At the r2SCAN level, Al₃Pd₄Y (R3̄m) shows a colour CIELAB (L*) of 85, a colour CIELAB (a*) of 2, a colour CIELAB (b*) of 19 and a colour CIELAB (C*) of 19.
At the RPBE level, columbite-type Nb₂MgO₆ shows a theoretical band gap of 3.65 eV. In the lab, Nb2MgO6 (Pbcn) shows an optical gap of 4.2 eV (single crystal, 15 K, optical absorption edge).
According to r2SCAN, Y₄GeAs₂ (I4̄2d) has a field gradient Vzz (Y) of 1.58 ×10²¹ V/m², a field gradient's asymmetry (Y) of 0.97, a field gradient Vzz (Ge) of 5.26 ×10²¹ V/m², a field gradient's asymmetry (Ge) of 0.00, a quadrupole coupling size (Ge) of 24.9 MHz and a highest NQR line (Ge) of 4.15 MHz.
According to r2SCAN, the (101) surface of LaIr2Si2 (I4/mmm) (ending in Si over Ir) has a work function of 4.75 eV.
At the r2SCAN level, Sn₂NiLa₆ (Fm3̄m) shows a states at Fermi level with spin-orbit coupling of 0.87 per eV per atom.
According to r2SCAN, Pd₃RhY₂Ge₄ (P4̄m2) has a unscreened plasma energy of free electrons of 4.52 eV, a least unscreened plasma energy over polarisations of 4.11 eV, a lowest plasmon of 15.31 eV, a plasmonic quality −ε1/ε2 at 633 nm of 0.38, a sunlight absorbed by an opaque piece of 41 % and a daylight through a 10 nm film of 34 %.
At the HSE06 level, InCuScY (F4̄3m) shows a density of states within about 0.2 eV of the Fermi level of 0.505 states/eV per atom and a mean Fermi velocity of 3.748 10⁵ m/s.
According to PBE0, a vacancy of Hf next to interstitial H in HfO2 (Pca21) (remark: the host may rearrange around v_Hf–H_i(0)) has a transition level above valence band (0/-1) of 2.00 eV.
According to r2SCAN, harmonic, Ba₅Sb₂O₂ (P4/mmm) has a lowest optical phonon at Γ (negative if imaginary) by r2SCAN of 45 cm⁻¹, a highest phonon at Γ without the LO shift by r2SCAN of 357 cm⁻¹, a lowest phonon among the waves that double the cell (negative if imaginary) by r2SCAN of 17 cm⁻¹, a most imaginary phonon (negative, or 0 if there is none) by r2SCAN of 0 cm⁻¹, a top of the phonon spectrum by r2SCAN of 357 cm⁻¹ and a mean phonon frequency by r2SCAN of 115 cm⁻¹.
According to r2SCAN with HSE06 band edges, AuCu/InAs (001) (remark: this method failed its lab check) has an electron barrier of -0.35 eV and a hole barrier of 0.60 eV.
According to r2SCAN, In₅Ir₂Mg₄ (P2/m) has a states at the Fermi level per eV per atom of its element (Ir 5d) of 0.44, a states at the Fermi level per eV per atom of its element (In 5s) of 0.078 and a states at the Fermi level per eV per atom of its element (In 5p) of 0.42.
According to r2SCAN, Co₂Tb₂I (P6₃/mmc) has a highest mode slope of -0.2 cm-1/GPa, a highest mode Gruneisen parameter of -0.04, a least Gruneisen parameter of modes from 50 cm-1 of -0.04 and a bulk modulus of 59 GPa.
According to HSE06, NiCu₂PS₄ (I4̄) has a theoretical least direct gap of 1.73 eV.
According to r2SCAN, Ga₂Ir (Cmcm) has a plasma frequency of 4.50 eV, a rms Fermi velocity of 8.61 ×10⁵ m/s, a resistivity times mean free path of 21.5 ×10⁻¹⁶ Ω m², a lowest plasma frequency of 2.56 eV, a highest plasma frequency of 6.83 eV and a resistivity times mean free path along best axis of 9.51 ×10⁻¹⁶ Ω m².
At the r2SCAN level, NiIr2Ga3 (P4/mmm) shows a shear modulus of 67.7 GPa, a Young's modulus of 184 GPa, a Poisson ratio of 0.36, a density of 13.6 g/cm³, a hydrostatic bulk modulus of 218 GPa and a universal anisotropy index of 0.99.
According to r2SCAN, CoTi₃C (Cmcm) (remark: metallic, and in good metals electrons carry most of the heat) has a bulk over shear modulus of 1.88, a longitudinal sound speed of 7.31 km/s, a transverse sound speed of 4.08 km/s, a mean sound speed of 4.54 km/s, a Debye temperature of 574 K and a minimum lattice thermal conductivity of 1.6 W/(m K).
According to r2SCAN, Co₅₅Hf₁₈Sc₅B₂₂ metallic glass (at.%) (remark: a learned potential made the glass; this method failed its lab check) has a vibrational thermal conductivity at 300 K of 0.52 W/(m K).
According to r2SCAN, Ga₄Zn₃AgBa₂ (P4̄m2) has a permittivity at 633 nm (ε1) of -6.8 and a permittivity at 633 nm (ε2) of 15.
According to r2SCAN, Ir₂AlSr₆O₁₂ (C2/m) (temperature: 300 K) has a median free path (heat carriers) of 39 nm, a median speed (heat carriers) of 3.1 km/s and a median lifetime (heat carriers) of 11 ps.
According to AMSET without the carriers' screening of phonons (r2SCAN's bands fitted to HSE06's, with spin-orbit coupling), stannite HgCu₂SiTe₄ (temperature: 300, bands: hse06, carriers: holes, doping: 19) has a mobility of holes at 300 K by AMSET of 160 cm²/(V s), a mobility of holes at 300 K by AMSET along the second-best axis of 150 cm²/(V s), a share of polar phonons in the pure crystal's scattering of holes at 300 K of 94 %, a rate at which polar phonons scatter holes in the pure crystal at 300 K of 25.8 per ps, a mobility with 10¹⁹ holes per cm³ at 300 K by AMSET of 114 cm²/(V s) and a conductivity with 10¹⁹ holes per cm³ at 300 K by AMSET of 183 S/cm.
At the r2SCAN level, D022 Ga₃Hf (I4/mmm) shows a vibrational free energy (50 K) of 26 meV/atom, a vibrational free energy (100 K) of 21 meV/atom, a vibrational free energy (200 K) of 0.0 meV/atom, a vibrational free energy (298 K) of -33 meV/atom, a vibrational free energy (600 K) of -178 meV/atom and a vibrational free energy (1000 K) of -429 meV/atom.
According to r2SCAN with independent particles and HSE06's gap, where absorption reaches 1 per μm, cubic BAs (F4̄3m) (remark: by direct transitions alone, 2.36 eV above the indirect gap) has a photon energy at which absorption reaches 1 per μm of 4.16 eV.
At the r2SCAN+SOC level, Cd₂BaLi₂Ge₂ (R3̄m) (remark: The undoped crystal's own electrons and holes change the coefficient by 10 μV/K or more up to 10²¹ per cm³ at 300 K, up to 10²¹ at 600 K and up to 10²¹ at 900 K, and the second set's often at heavier doping and lower temperature too. Those values, of which some even have their sign reversed, hang on the overlap, and on giving electrons and holes the same relaxation time. r2SCAN can close a real gap. HSE06 gives these bands no gap) shows a undoped Seebeck coefficient (300 K) of -9 μV/K, a undoped Seebeck coefficient (600 K) of -15 μV/K and a undoped Seebeck coefficient (900 K) of -15 μV/K.
According to HSE06, LiSrNp2O8 (C2/m) has a theoretical band gap of 2.29 eV.